Within r2SCAN+D3(BJ), LaYGaSi in F-43m is found to have a density of electronic states g(E) within roughly 0.2 eV on either side of the Fermi level of 0.589 states/eV per atom and an avg. Fermi velocity v_F of 4.756 10⁵ m/s. Ru7Rh2Ni in P3m1 (-1.5% biaxial strain in the (0001) plane) was studied in optB86b-vdW, where its density of electronic states g(E) within roughly 0.2 eV on either side of the Fermi level equals 0.985 states/eV per atom. TiMoCo3Al3 in P-4m2 was studied in hybrid DFT (HSE06), where its density of electronic states g(E) within roughly 0.2 eV on either side of the Fermi level equals 0.328 states/eV per atom. cubic calcium ferrate(IV) was studied in PBEsol+SOC, where its density of electronic states g(E) within roughly 0.2 eV on either side of the Fermi level equals 0.234 states/eV per atom, its highest spin moment of any atom equals 2.684 μ_B and its maximum absolute local orbital moment equals 0.017 μ_B. Experiment gives CaFeO3 (Pnma) an ordered moment of 3.5 μB (for Fe, the larger of two Fe moments, in a spiral model, at 15 K, by neutron diffraction, on a powder). AgBrCl in P21/m (-1% [010] uniaxial strain) was studied in vdW-DF3-opt2, where its density of electronic states g(E) within roughly 0.2 eV on either side of the Fermi level equals 0.709 states/eV per atom. Pt5Pd2Zn in I4/mmm (-2.4% biaxial strain in the (100) plane) was studied in SOGGA11, where its density of electronic states g(E) within roughly 0.2 eV on either side of the Fermi level equals 0.995 states/eV per atom. Within DFT (r2SCAN), ZrPd in Cmcm is found to have a density of electronic states g(E) within roughly 0.2 eV on either side of the Fermi level of 0.558 states/eV per atom, an avg. Fermi velocity v_F of 3.367 10⁵ m/s, a direction-averaged ω_p of 3.568 eV and a direction-averaged ρλ of 17.77 10⁻¹⁶ Ω m². a Fe5Al2(10-11) slab in R-3m (10.2-Å-thick slab) was studied in DFT-PBEsol, where its density of electronic states g(E) within roughly 0.2 eV on either side of the Fermi level equals 0.879 states/eV per atom, its spin polarization near E_F equals -40.43 % and its highest spin moment of any atom equals 2.680 μ_B. Within SCAN, WPd2Pt in I4/mmm (biaxial ε_∥ = +4.5%, (001) plane) is found to have a density of electronic states g(E) within roughly 0.2 eV on either side of the Fermi level of 0.685 states/eV per atom and an avg. Fermi velocity v_F of 4.187 10⁵ m/s. Pd3SnSSe4 in P3m1 was studied in MVS, where its density of electronic states g(E) within roughly 0.2 eV on either side of the Fermi level equals 0.406 states/eV per atom. Sn5GeSi3C in Cm (biaxial ε_∥ = -3%, (001) plane) was studied in rVV10, where its density of electronic states g(E) within roughly 0.2 eV on either side of the Fermi level equals 0.067 states/eV per atom. WPt5 in R32 was studied in hybrid DFT (HSE06), where its density of electronic states g(E) within roughly 0.2 eV on either side of the Fermi level equals 0.607 states/eV per atom. Ta3Mo in Immm was studied in hybrid DFT (HSE06), where its density of electronic states g(E) within roughly 0.2 eV on either side of the Fermi level equals 0.757 states/eV per atom and its avg. Fermi velocity v_F equals 5.688 10⁵ m/s. Within r2SCAN+SOC, TiMo3W2PtAl in Pm is found to have a density of electronic states g(E) within roughly 0.2 eV on either side of the Fermi level of 0.924 states/eV per atom. Fe4Ni5 in I4/mmm was studied in r2SCAN+rVV10, where its density of electronic states g(E) within roughly 0.2 eV on either side of the Fermi level equals 0.864 states/eV per atom, its spin polarization near E_F equals -68.62 % and its highest spin moment of any atom equals 3.035 μ_B. Within DFT-PBEsol, A15 trivanadium silicide in Pm-3n ([110]–[001] shear strain: +1.5%) is found to have a density of electronic states g(E) within roughly 0.2 eV on either side of the Fermi level of 1.505 states/eV per atom, a total energy per atom referenced to zero strain of 0.529 meV atom⁻¹ and a shear stress τ of 1.007 GPa. LaAgAu2 in I4/mmm (in the LaRhAu2 lattice) was studied in DFT-PBEsol, where its density of electronic states g(E) within roughly 0.2 eV on either side of the Fermi level equals 0.654 states/eV per atom and its avg. Fermi velocity v_F equals 4.645 10⁵ m/s. Within DFT (r2SCAN), TaPd2Al in P4/mmm is found to have a density of electronic states g(E) within roughly 0.2 eV on either side of the Fermi level of 0.589 states/eV per atom and an avg. Fermi velocity v_F of 5.539 10⁵ m/s. Within DFT-PBEsol, Zr2PbP in P63/mmc (biaxial ε_∥ = -1%, (10-10) plane) (remark: doubtful: the average over energy may be far from the value at the Fermi level itself, and can even change the other way) is found to have a density of electronic states g(E) within roughly 0.2 eV on either side of the Fermi level of 0.690 states/eV per atom. Within DFT (LDA), WGeSi in Cmmm is found to have a density of electronic states g(E) within roughly 0.2 eV on either side of the Fermi level of 0.174 states/eV per atom. Within LAK, L12 Fe3Pt in Pm-3m is found to have a density of electronic states g(E) within roughly 0.2 eV on either side of the Fermi level of 0.882 states/eV per atom, an avg. Fermi velocity v_F of 3.163 10⁵ m/s, a spin polarization near E_F of -80.06 % and a highest spin moment of any atom of 3.144 μ_B. When it is measured, the ordered moment is 2.7 μB (ordered fcc, for Fe). a Ta2W2Mo(11-20) slab in R-3m (9.0-Å-thick slab) was studied in hybrid DFT (HSE06), where its density of electronic states g(E) within roughly 0.2 eV on either side of the Fermi level equals 0.540 states/eV per atom. Ca4Mn3Zn in Pmm2 (under 3 GPa) was studied in DFT-PBEsol, where its density of electronic states g(E) within roughly 0.2 eV on either side of the Fermi level equals 0.914 states/eV per atom, its spin polarization near E_F equals -46.80 % and its highest spin moment of any atom equals 3.402 μ_B. PuIr3B2 in P6/mmm (biaxially strained by +2.4% in the (0001) plane, cell otherwise fixed) was studied in DFT (r2SCAN), where its density of electronic states g(E) within roughly 0.2 eV on either side of the Fermi level equals 0.387 states/eV per atom, its spin polarization near E_F equals 55.64 %, its highest spin moment of any atom equals 4.988 μ_B, its total energy per atom referenced to zero strain equals 27.09 meV atom⁻¹ and its average in-plane normal stress (+ tensile, − compressive) equals 12.62 GPa.